PET-MAD-S 1.6 (machine-learned potential) gives ordered Mg0.5Zn0.5O (R3m) (+1.5% biaxial strain in the (0001) plane) a lowest optical phonon at the zone centre (negative if imaginary) of 126.3 cm⁻¹.
LDA predicts that antifluorite potassium selenide has a bulk modulus of 21 GPa.
r²SCAN predicts that Y2ScInN4 (R3m) (-4.5% biaxial strain in the (0001) plane) has a theoretical smallest direct gap of 1.440 eV.
Measurements on LaPd3 (Pm-3m) find a volume of 18.85 Å³/atom (diffraction). LDA gives L12 LaPd3 (Pm-3m) a volume of 17.5 Å³ per atom.
r²SCAN gives KCo2In9 (P6/mmm) a shear modulus of 35.3 GPa and a Young's modulus of 88 GPa.
r2SCAN+rVV10 gives Hg2Mo3Te3 (P-6m2) a magnetic moment of 0.00 μB per atom.
PBE+U predicts that NaMn2Ga3O8 (Pmna) has a largest spin moment on one atom of 3.980 μB.
evGW0 predicts that Sr2CoTaO6 (Fm-3m) has a theoretical band gap of 2.66 eV.
r²SCAN predicts that CsLiMoO4 (I-4) has an electron self-trapping energy of 0.99 eV, a depth of the self-trapped electron's level of 2.21 eV and a depth of the level of an electron self-trapped on Mo of 2.21 eV.
HSE06 gives RbKCuP (P21/m) a theoretical band gap of 1.85 eV.
PBEsol gives RhO2 (P42/mnm) a magnetic moment of 0.00 μB per atom.
r²SCAN predicts that Cs2HgF2 (P4/nmm) has a magnetic moment of 0.00 μB per atom.